Gd3S5 [P1]
functional: DFT-PBE
energy above competing phases: 40 meV/atom

HfWTi₂O₈ [Cmm2], bismuth substituting for titanium (Bi_Ti) (site 2 of 2), 1 in 4
functional: DFT-PBE
substitution energy: 5.14 eV

ReAlSi [Cmcm], pH: 7
functional: a Pourbaix diagram (r2SCAN, with tabulated energies of ions and oxides)
driving force to decompose in water at pH 7 and 0 V: 2.42 eV per atom
share of its atoms other than O and H that dissolve or leave as gas at pH 7 and 0 V: 0.0 %
volume of the solids with oxygen that it turns into at pH 7 and 0 V, over its own: 2.0

HfZr₆Sn₃B₈ [P6̄m2]
functional: DFT-r2SCAN
phonon-limited resistivity at 300 K along the best direction in r2SCAN: 8.70 μΩ cm
ratio of the highest to the lowest resistivity by direction in r2SCAN: 1.89
phonon-limited resistivity at 77 K by Ziman's formula in r2SCAN: 1.19 μΩ cm
rise of the phonon-limited resistivity with temperature at 300 K in r2SCAN: 0.411 % per K
Drude lifetime of the electrons at 300 K in r2SCAN: 24.2 fs
plasma energy in r2SCAN: 4.43 eV

Na₅LiBiAs [P4/nmm]
functional: r2SCAN+rVV10
volume: 23.1 Å³/atom

lithium permanganate [Cmcm]
functional: DFT-r2SCAN
density: 2.93 g/cm³
cohesive energy: 4.20 eV/atom

MgAl₂Te₄ [R3̄m]
functional: r2SCAN+rVV10 with independent particles and HSE06's gap, where absorption reaches 1 per μm
remark: 0.39 eV above the gap
photon energy at which absorption reaches 1 per μm: 1.82 eV

RbAuI3 [C2/m]
functional: r2SCAN+rVV10
volume: 39.8 Å³/atom
lab value: volume 40.85 Å³/atom (295 K, diffraction)

SrAlSiH [P3m1]
functional: DFT-r2SCAN
remark: without LO-TO splitting
top optical phonon: 1282 cm-1

GeB₂O₅ [C222₁]
functional: DFT-r2SCAN
net moment: 0.00 μB/atom

ZrTi₂N [C222₁]
functional: DFT-r2SCAN
net moment: 0.00 μB/atom

B1 barium monoselenide
functional: GW (G0W0 from PBE)
calculated band gap: 3.10 eV
lab value: band gap 3.42 eV (NaCl type, single crystal, 2 K, indirect, X conduction band to Gamma valence band)

Tc₂MnSi [Fm3̄m]
functional: time-dependent LDA
main peak of electron energy loss by TDDFT: 25.7 eV

KBa₄Nb₃S₁₂ [P1̄]
functional: DFT-r2SCAN
bulk modulus: 21 GPa

CaPbTe2 [P4/mmm]
functional: PET-OMAD-S (machine-learned potential)
volume: 32.5 Å³/atom

TlBa2TaO6 [R-3]
functional: DFT-r2SCAN
volume: 14.9 Å³/atom

TlTaF6 [R-3]
functional: DFT-r2SCAN
density: 6.37 g/cm³
energy above competing phases: -50 meV/atom
cohesive energy: 5.12 eV/atom

BaCdSi₄S₁₀ [I4̄]
functional: r2SCAN+rVV10
calculated band gap: 3.41 eV

TaNbMo2 [Fm-3m]
functional: DFT-r2SCAN
bulk modulus: 234 GPa

Ba₂Mg(BO₃)₂ [R3̄m]
functional: DFT-r2SCAN
density: 5.05 g/cm³
energy above competing phases: -41 meV/atom
cohesive energy: 6.22 eV/atom

K₂MnBr₆ [P4/mnc]
functional: r2SCAN+rVV10
calculated band gap: 0.73 eV

ruthenium monoboride [Cmcm]
functional: DFT-r2SCAN
density: 9.63 g/cm³
cohesive energy: 6.37 eV/atom
states at Fermi level: 0.798 per eV per atom

caesium silver antimony chloride double perovskite
functional: DFT (LDA)
mean electron mass: 0.34 m_e

thallium arsenic selenide [R3m]
functional: r2SCAN+rVV10
density: 7.63 g/cm³
energy above competing phases: -24 meV/atom
cohesive energy: 2.97 eV/atom
lab value: density 7.83 g/cm³